Computed values

Au(111) on top of HfSiO4(100) / r2SCAN+rVV10 (remark: this method failed a lab check: a work of adhesion's change between two substrates) / work of separation: 0.62 J m⁻² / metal–substrate work of adhesion Wa (not exceeding 2σ_metal): 0.62 J m⁻² / contact angle θ: 120 degrees
Rh2Sm2Li (Immm) / DFT-r2SCAN / formation enthalpy: -0.62 eV atom⁻¹
InZnAgTe3 (I-42d) / r2SCAN+rVV10 / formation enthalpy: -0.38 eV atom⁻¹
AlTh2H4 (I4/mcm) / DFT-r2SCAN / Fermi-level DOS including spin-orbit effects: 0.21 per eV per atom
CrCoP2 (P21/m) / DFT-r2SCAN / shear modulus of elasticity: 87.7 GPa / elastic modulus (E): 213 GPa / Poisson's ratio (μ): 0.22 / calculated density: 5.55 g/cm3 / bulk modulus B: 124 GPa / universal anisotropy index A^U: 0.41
TaW3Cu2 (Cmmm) / MACE-MPA-0 (machine-learned potential) / formation enthalpy: 0.20 eV atom⁻¹
Ti2PtBa4O10 (Cmce) / DFT-r2SCAN / bulk modulus B: 102 GPa
MnLiTlRbH6 (P3m1) / rSCAN / largest single-site spin moment (m_max): 2.057 Bohr magnetons
CdCu2SiSe3S (Cm), point defect Mg(Cu) / r2SCAN with HSE06 band edges (remark: further charges may be stable) / ε(0/+1) − Ev: 1.66 eV / Ec − ε(0/+1): 0.02 eV
amorphous La2Hf2O7, point defect Nb(Hf) / DFT-HSE06 (remark: this method missed its lab check; a learned potential made the glass) / trap level σ over sites (vertical transition +1 → 0, energies from Ev): 0.08 eV / trap level σ over sites (vertical transition 0 → +1, energies from Ev): 0.15 eV / trap level σ over sites (vertical transition -1 → 0, energies from Ev): 0.22 eV
CoC4N6 (Pnnm) / DFT-r2SCAN / depth of the other spin channel's band edge below the valence band maximum: 0.68 eV / opposite-spin conduction band edge above the CBM: 2.83 eV
crystalline PtTa on an amorphous HfO2 substrate, with 4.5 interfacial O atoms per nm² / DFT-r2SCAN (remark: a learned potential made the glass) / metal work function after separation from the dielectric: 5.424 eV / unrelaxed W_sep: 3.379 J m⁻²
CrYO3 (Pnma), (001) surface, terminated by 2 O over O / r2SCAN+U / on-site magnetic moment μ of the outermost Cr atoms: 2.28 Bohr magnetons
Fe(110) on top of BaO-terminated BaTiO3(001) / r2SCAN+rVV10 / interface spacing: 2.41 angstrom
PtSeSO8 (Cm), +1.6% biaxial strain in the (010) plane / HSE06+D3(BJ) / theoretical smallest valence-to-conduction band gap at the same k-point: 3.659 eV
BaCu3O4 (Cmmm) / DFT-PBEsol / volume: 14.7 A^3/atom [expt.: volume = 14.97 Å³/atom (diffraction)]
RhZr2Si (Amm2) / DFT-r2SCAN / Zr-4d N(EF) per eV per Zr atom: 1.04 / Rh-4d N(EF) per eV per Rh atom: 0.61 / Si-3p N(EF) per eV per Si atom: 0.25
Sn2Bi2Te5 (P-3m1) / r2SCAN+rVV10 / solar absorptance αs (opaque): 39 % / light transmittance τv of a 10 nm layer: 11 % / spectral extent of optical hyperbolicity: 0.00 eV / mean interband ε″ (800–2500 nm): 30
RhPSe (Pmn21) / DFT-r2SCAN / energy above the convex hull: 45 meV atom⁻¹ / cohesive energy: 4.50 eV atom⁻¹ / calculated density: 6.94 g/cm3 [expt.: RhPSe (pyrite type, P213): density = 7.26 g/cm³ (298 K, ordered, X-ray density)]
RbCsAuBi (Ama2) / DFT-PBEsol (remark: doubtful) / ε(0): 14.0
MgV2O4 (Pbcm) / r2SCAN+U / electron density-of-states effective mass: 5.7 m₀ / effective density of states in the conduction band at 300 K: 3.4e+20 cm^-3 / energy offset of the next same-spin conduction band: 0.00 eV / effective mass (holes): 13 m₀ / hole DOS mass mdh: 17 m₀ / effective density of states at the valence band edge at 300 K: 1.8e+21 cm^-3
olivine-type Mn2GeSe4 / DFT-r2SCAN / formation enthalpy: -0.67 eV atom⁻¹
Sc5ZrAu4 (P4/mmm), Zn substituting for Au (site 2 of 2), 1 in 16 / rev-vdW-DF2 (remark: doubtful: it includes the strain energy of another functional's geometry) / substitution energy E_sub: 0.86 eV
CuScTiS4 (Imma) / DFT-r2SCAN / Pugh ratio (K/G): 2.27 / longitudinal elastic wave velocity (vl): 6.30 km s⁻¹ / transverse speed of sound: 3.32 km s⁻¹ / mean sound velocity vm: 3.71 km s⁻¹ / θD: 415 K / minimum lattice thermal conductivity: 1.0 W/(m·K)
GeSi2O6 (C222) / DFT-PBEsol / theoretical bandgap: 4.41 eV
Hf2AlN MAX phase (P63/mmc) / DFT-r2SCAN / bulk resistivity at room temperature: 18.6 micro-ohm cm
IrNi4Ca (Cmmm) / DFT-r2SCAN / dNN(Ni–Ni): 2.43 angstrom / minimum nickel–iridium bond distance d_min: 2.48 angstrom / minimum calcium–nickel bond distance d_min: 2.87 angstrom
BiNb3 (Pm-3n) / DFT-r2SCAN (remark: metallic, and in good metals electrons carry most of the heat) / κe at 300 K (Wiedemann–Franz, PBEsol+SOC): 8.3 W/(m·K) / Pugh ratio (K/G): 2.40 / longitudinal elastic wave velocity (vl): 4.98 km s⁻¹ / transverse speed of sound: 2.57 km s⁻¹ / mean sound velocity vm: 2.88 km s⁻¹ / θD: 321 K / minimum lattice thermal conductivity: 0.79 W/(m·K)
C8H5ClIN3 (Pna21) / r2SCAN+rVV10 / formation enthalpy: 0.10 eV atom⁻¹
ordered WTe1.5Se0.5 (P-6m2) / r2SCAN+rVV10 / 4p orbital population per Se atom (occupied states): 4.3 / VBM-referenced center of mass of the occupied Se 4p partial DOS: -4.06 eV
ZnFeP2O8 (P21/m) / r2SCAN+U / intraband plasma frequency: 1.04 eV / root-mean-square Fermi velocity: 1.43 ×10⁵ m/s / ρ0λ product: 69.8 ×10⁻¹⁶ Ω m² / plasma frequency along the direction where it is lowest: 0.33 eV / maximum plasma frequency: 1.30 eV / resistivity–mean free path product along the best axis: 47.7 ×10⁻¹⁶ Ω m²
Ag2SbTe3 (Immm) / r2SCAN+rVV10 / Fermi-level DOS including spin-orbit effects: 0.46 per eV per atom